DFT results

We ran EAM (force field) on intermetallic Ti2Cu3Ag3 in Pmm2, #25 (1/1 SL) and found that its elastic Debye temperature θD is 271.2 K. We ran r2SCAN meta-GGA on the (11-20) surface of KMg2Cd2As3 in R-3m (4.4 Å film) and found that its surface IP is 4.44 eV. When the Al2O3(100) (β-gallia structure)–Ag(111) interface is calculated with r²SCAN+rVV10 (remark: this method failed a lab check: a work of adhesion's change between two substrates), the interface separation energy is 0.510 J m-2, the work of adhesion Wad (at most 2γ_metal) is 0.512 J m-2 and the contact angle θ is 126 °. Measurements on Ag on Al2O3 find a work of adhesion of 0.435 J/m² (polycrystal, sintered at 700 C in H2). We ran r²SCAN+rVV10 with HSE06 band edges on Ru at an interstitial site in 2H-WSe2 and found that its emission FWHM at 300 K for hole capture in charge state -1 is 0.18 eV. We ran r²SCAN+U on the cobalt tin oxide CoSnO3 in R3c, #161 and found that its Co-projected ⟨ωph⟩ is 210 1/cm, its Sn-projected ⟨ωph⟩ is 209 1/cm and its O-projected ⟨ωph⟩ is 444 1/cm. When electron transport in magnesium mercury tin phosphide MgHgSn2P4 in I-4, #82 is calculated with HSE06 + spin-orbit coupling, the S (900 K, doping 1e+18 cm⁻³) is -370 μV K⁻¹, the S (900 K, doping 1e+19 cm⁻³) is -192 μV K⁻¹ and the S (900 K, doping 1e+20 cm⁻³) is -115 μV K⁻¹. When a Zn dopant on an In site in indium fluoride InF3 in R-3c, #167 is calculated with DD-RSH-CAM (remark: further charges may be stable), the transition level ε(0/−1) measured from the VBM is 3.46 eV and the transition level ε(0/−1) measured down from the CBM is 6.94 eV. When a S dopant on a Cl site in Tb2SiCl2 in P-3m1, #164 is calculated with HSE06 hybrid DFT (remark: 4f levels left out), the transition level ε(0/−1) measured from the VBM is 0.03 eV and the transition level ε(0/−1) measured down from the CBM is 0.16 eV. We ran r2SCAN meta-GGA on the calcium indium germanide Ca2InGe2 in P4/mbm, #127 and found that its Ca 3d partial density of states at the Fermi level per eV per Ca atom is 0.34, its In 5s partial density of states at the Fermi level per eV per In atom is 0.11, its In 5p partial density of states at the Fermi level per eV per In atom is 0.27, its Ge 4s partial density of states at the Fermi level per eV per Ge atom is 0.032 and its Ge 4p partial density of states at the Fermi level per eV per Ge atom is 0.39. When W substituting for Zr in ZrMn4In in F-43m (1 in 4) is calculated with DFT (PBEsol), the DOS within ~0.4 eV of EF is 1.230 states/eV per atom, the spin polarisation near the Fermi level is 30.92 %, the M_tot per cell is 10.4 μB and the largest local spin magnetic moment μ_spin is 0.870 μB. We ran r²SCAN+rVV10 shifted to the HSE06 gap on the silver magnesium telluride Ag14Mg2Te9 in P-1, #2 and found that its refractive index n (λ → ∞) is 3.34, its high-frequency dielectric constant is 11.1, its index of refraction at 589 nm is 3.77, its long-wavelength Δn is 0.202, its birefringence at 589 nm is 0.673 and its direct absorption onset at α = 1 μm⁻¹ is 0.70 eV. When the barium magnesium palladium antimonide Ba2MgPd3Sb4 in P-4m2, #115 is calculated with r²SCAN+rVV10, the DOS at EF with SOC is 0.33 per eV per atom. When the silver aluminum selenide AgAl5Se8 in P-42m, #111 is calculated with r²SCAN+rVV10, the B0 is 42 GPa. When C16H36Ag2N4O5 in C2, #5 is calculated with r²SCAN+rVV10, the Vzz(Ag) is -20.8 ×10²¹ V/m² and the electric field gradient asymmetry η at the silver nucleus is 0.66. When the cesium lithium arsenide Cs5LiAs2 in P63/mmc, #194 is calculated with r²SCAN+rVV10, the Vzz(Li) is -0.44 ×10²¹ V/m², the electric field gradient asymmetry η at the lithium nucleus is 0.00, the unsigned quadrupole coupling constant (QCC) of Li is 0.426 MHz, the highest ν_NQR(Li) is 0.213 MHz, the Vzz(As) is -0.78 ×10²¹ V/m² and the electric field gradient asymmetry η at the arsenic nucleus is 0.00. When the magnesium indium manganese chloride MgInMnCl6 in P312, #149 is calculated with HSE06 hybrid DFT, the DOS within ~0.2 eV of EF is 0.032 states/eV per atom, the spin polarisation near the Fermi level is -72.28 % and the largest local spin magnetic moment μ_spin is 4.533 μB. When intermetallic La3Pd7Ga4 in C2/m, #12 is calculated with r2SCAN meta-GGA, the interband ε2 at 0.5 eV is 69, the interband ε2 at 0.75 eV is 50, the interband ε2 at 1 eV is 38, the interband ε2 at 1.25 eV is 27, the interband ε2 at 1.5 eV is 22 and the interband ε2 at 2 eV is 16. When K2Zn6O7 in Pnnm (no spin) is calculated with r2SCAN meta-GGA, the cell volume per atom is 13.0 A^3/atom. As measured, K2Zn6O7 (P42nm) has a volume of 13.20 Å³/atom (diffraction). We ran r2SCAN meta-GGA on C15 HfNi2 and found that its DOS at EF with SOC is 0.56 per eV per atom and its cohesive energy Ec including the spin-orbit interaction is 5.51 eV/atom. When the sodium zinc vanadium oxide NaZnVO4 in I-4, #82 is calculated with r2SCAN meta-GGA, the average Bader volume of Na is 9.5 Å3, the average Bader volume of Zn is 11.3 Å3, the average Bader volume of V is 7.6 Å3 and the average Bader volume of O is 18.6 Å3. We ran r2SCAN meta-GGA on BaHf(PO4)2 in C2/m and found that its heat of formation is -3.10 eV/atom. When Cs2RbTlCl4 in P2/m is calculated with r²SCAN+rVV10 shifted to the HSE06 gap, the refractive index n (λ → ∞) is 1.69, the high-frequency dielectric constant is 2.84, the index of refraction at 589 nm is 1.72, the long-wavelength Δn is 0.005, the birefringence at 589 nm is 0.006 and the Abbe number is 32. When the scandium tungsten ruthenium carbide Sc2WRuC3 in Cm, #8 is calculated with r2SCAN meta-GGA (remark: metallic, and in good metals electrons carry most of the heat), the B/G ratio is 1.71, the longitudinal elastic wave velocity (vl) is 6.54 km s⁻¹, the transverse speed of sound is 3.75 km s⁻¹, the Debye sound velocity vD is 4.17 km s⁻¹, the θ_Debye is 529 K and the glass limit of κ_lat is 1.4 W/(m K). When FeNi3Cu4 in C2/m is calculated with r2SCAN meta-GGA, the cell volume per atom is 11.1 A^3/atom. When Ti5NbIn4 in P4/mmm is calculated with r2SCAN meta-GGA, the electronic DOS at the Fermi energy is 0.59 per eV per atom. We ran DFT (PBEsol) on CdHg2Zn2Te5 in R3m and found that its softest optical mode frequency at q = 0 (negative if unstable) is 18.40 1/cm. When a neutral V vacancy in D022 VAl3 in I4/mmm (V-rich) is calculated with r2SCAN meta-GGA, the formation energy before relaxation is 2.27 eV and the change in net magnetic moment is 0.0 μB. When Mn2FeTaO6 in R3 is calculated with r²SCAN+U, the separation of the two highest valence bands in the VBM spin channel is 0.00 eV. We ran r2SCAN meta-GGA on intermetallic SrMg2CuAu4 in R-3m, #166 and found that its B0 is 68 GPa. We ran r2SCAN meta-GGA on intermetallic Zn4GaAl4 in I4/mmm, #139 and found that its optical absorption per unit volume of a small spherical particle in water between 400 and 700 nm is 3.9 μm²/μm³ and its optical absorption per unit volume of a small spherical particle in water between 700 and 1350 nm is 1.2 μm²/μm³. When Ni migration by the interstitial mechanism in HfSiO4 (zircon-type, charge +2, unpaired electrons: 2) is calculated with CCSD(T) embedded in RPA+ (remark: this method missed its lab check), the migration barrier along [0 0 1] is 0.81 eV. We ran r²SCAN+rVV10 on the mercury zinc selenide HgZn3Se4 in Pmn21, #31 and found that its dNN(Zn–Se) is 2.43 angstrom and its dNN(Hg–Se) is 2.64 angstrom.